First-principles data

- CaV(BO3)2 [P-1, triclinic]: r2SCAN formation energy -2.81 eV/atom
- ZrNiPt2 [I4/mmm, tetragonal]: PBEsol resistivity at 300 K of a square wire 8 nm wide 29.8 μΩ cm
- TbB3O6 [P21]: PBE volume 8.7 Å³/atom [experiment: TbB3O6 (C2/c): volume = 9.72 Å³/atom (293 K, diffraction)]
- ScOBr [P4/nmm, tetragonal]: r2SCAN volume 18.8 Å³/atom [experiment: ScOBr (Pmmn): volume = 20.36 Å³/atom (293 K, diffraction)]
- Na2S2O3 [Cm]: r²SCAN+rVV10 density 2.05 g/cm³, energy above competing phases 83 meV/atom, cohesive energy 4.00 eV/atom [experiment: Na2S2O3 (P21/c): density = 2.345 g/cm³]
- rock-salt HfN [Fm-3m, cubic], under an applied pressure of 12 GPa: PET-OMAD-S (machine-learned potential) shear modulus (Hill average) 179.1 GPa, Young's modulus (Hill average) 448.5 GPa, elastic constant C11 703.1 GPa, elastic constant C12 100.1 GPa, elastic constant C44 124.7 GPa, Poisson's ratio (Hill average) 0.252 [experiment: HfN (Fm-3m) at ambient pressure: Young's modulus = 420 GPa (ceramic, 298 K, stoichiometric, porosity unknown), C12 = 119 GPa (295 K, neutron scattering), C44 = 150 GPa (295 K, neutron scattering), Poisson's ratio = 0.28 (sound velocity); HfN (cubic, Fm-3m) at ambient pressure: shear modulus = 202 GPa; HfN (rock salt, Fm-3m) at ambient pressure: C11 = 679 GPa]
- wurtzite BP: PBEsol shear modulus (Hill average) 163.7 GPa, Young's modulus (Hill average) 371.8 GPa, elastic constant C11 412.7 GPa, elastic constant C12 63.33 GPa, elastic constant C13 28.20 GPa [experiment: BP (F-43m): shear modulus = 157 GPa (polycrystal, derived from nanoindentation modulus and X-ray bulk modulus), Young's modulus = 362 GPa (polycrystal, nanoindentation)]
- Ba2SrI6 [P-62m]: r²SCAN+rVV10 density 5.21 g/cm³, energy above competing phases -2 meV/atom, cohesive energy 3.73 eV/atom
- Bi2SF4 [R-3m, rhombohedral]: HSE06 computed least direct gap 3.67 eV
- YBiTe8 [P4mm, tetragonal]: r²SCAN, for the best-conducting or the mean polarisation energy of the lowest plasmon for the best-conducting or the mean polarisation 17.09 eV
- PbF2, slab cut parallel to the (001) plane, with a thickness of about 8 Å: LDA electron affinity 2.43 eV
- Li3SbO3 [R-3]: r2SCAN density 3.49 g/cm³, cohesive energy 4.11 eV/atom
- CaBiO2Br [P2_1/m, monoclinic]: r²SCAN+rVV10 energy above competing phases -68 meV/atom, cohesive energy 4.53 eV/atom
- InGaTe2, sheet, two layers, parallel, Te over a hollow: LDA binding energy of the two layers 0.163 J/m²
- CsGaH4 [Pnma, orthorhombic]: r2SCAN density 2.96 g/cm³, energy above competing phases -35 meV/atom, cohesive energy 2.42 eV/atom
- LiCu2Sn [P6_3/mmc, hexagonal]: r2SCAN share of sunlight that a flat surface absorbs 44 %, plasmonic quality −ε1/ε2 at 250 nm 0.58, reflectance at 250 nm 51 %, transmittance of daylight through a film 10 nm thick 42 %, contrast of the reflectance between polarisations at 250 nm 0 points, ratio of the second-greatest to the greatest of the three principal plasma energies 0.93